DFT results

Formula, Space group, System, Method, Remark, Result, experimental value
antifluorite dimagnesium stannide, "Fm3̄m, #225", -, MACE-MPA-0 (machine-learned potential), -, cell volume per atom 26 Å^3/atom, volume = 25.80 Å³/atom (diffraction)
hcp Cd, P63/mmc, +1.6% uniaxial strain along [0001], PET-OMat-S (machine-learned potential), without LO-TO splitting, ω_max(Γ) 90 1/cm, -